Calculated properties

Calculations on tetragonal Y$_{2}$Ge$_{2}$SCl (space group P4/nmm, No. 129) with r2SCAN meta-GGA yield a B$_{0}$ of 75 GPa.
With r2SCAN meta-GGA, we obtain for cubic MgInGa (space group F$\bar{4}$3m, No. 216) a B$_{0}$ of 51 GPa.
Calculations on Sc2Ni4Pd2B (space group P4/mmm) with r2SCAN meta-GGA yield a B$_{0}$ of 170 GPa.
Calculations on β-tellurium(VI) oxide with r2SCAN+rVV10 yield a B$_{0}$ of 118 GPa.
Calculations on NaGe28MoTe6Se24 (space group P1) with r2SCAN meta-GGA yield a B$_{0}$ of 24 GPa.
With r2SCAN meta-GGA, we obtain for BaCdO2 (space group Pnma) a B$_{0}$ of 93 GPa.
With r2SCAN+rVV10, we obtain for monoclinic Sc$_{2}$OSe$_{2}$ (space group C2/m, No. 12) a B$_{0}$ of 80 GPa.
With r2SCAN meta-GGA, we obtain for Ti3Nb2B2 (space group Cmmm) a B$_{0}$ of 169 GPa.
Calculations on tetragonal Sc$_{2}$HfAl$_{9}$ (space group P4/mmm, No. 123) with r2SCAN meta-GGA yield a B$_{0}$ of 100 GPa.
With r2SCAN+U, we obtain for Ni(NO3)3 (space group Ima2) a B$_{0}$ of 25 GPa.
With r2SCAN meta-GGA, we obtain for CaTi3O7 (space group Pnma) a B$_{0}$ of 47 GPa.
With PET-OMat-S (machine-learned potential), we obtain for tetragonal Hf$_{4}$Sb$_{3}$AsBi$_{4}$ (space group I4mm, No. 107) a B$_{0}$ of 82 GPa.
With r2SCAN meta-GGA, we obtain for rhombohedral Sr$_{2}$CaPd$_{9}$ (space group R$\bar{3}$m, No. 166) a B$_{0}$ of 107 GPa.
Calculations on Ag2MgGeTe4 (space group I-4) with r2SCAN meta-GGA yield a B$_{0}$ of 42 GPa.
With r2SCAN meta-GGA, we obtain for Zr3TiZn4 (space group P4/mmm) a B$_{0}$ of 113 GPa.
With GGA-PBEsol, we obtain for PbRuTeO6 (space group P312) a B$_{0}$ of 100 GPa.
Calculations on cubic Nb$_{6}$PtGa (space group Pm$\bar{3}$, No. 200) with r2SCAN meta-GGA yield a B$_{0}$ of 195 GPa.
With SCAN, we obtain for ErVO4 (space group I41/amd) a B$_{0}$ of 155 GPa. As measured, it has a bulk modulus of 134 GPa (single crystal, single-crystal XRD in helium).
Calculations on rhombohedral tin triphosphide (SnP$_{3}$) (space group R$\bar{3}$m, No. 166) with r2SCAN+rVV10 yield a B$_{0}$ of 52 GPa.
Calculations on trigonal CoZn$_{2}$ (space group P$\bar{3}$m1, No. 164) with GGA-PBEsol yield a B$_{0}$ of 130 GPa.
With r2SCAN meta-GGA, we obtain for hexagonal Sc$_{3}$Cu$_{4}$Sn$_{2}$ (space group P$\bar{6}$2m, No. 189) a B$_{0}$ of 98 GPa.
With r2SCAN meta-GGA, we obtain for tetragonal LaAu$_{2}$ZnGa (space group I$\bar{4}$m2, No. 119) a B$_{0}$ of 98 GPa.
Calculations on beta-brass (CuZn) with BLYP yield a B$_{0}$ of 92 GPa. In the lab, CuZn (Pm-3m) shows a bulk modulus of 116.2 GPa (from measured elastic constants).
With r2SCAN+U+rVV10, we obtain for ilmenite-type sodium manganese trichloride a B$_{0}$ of 34 GPa.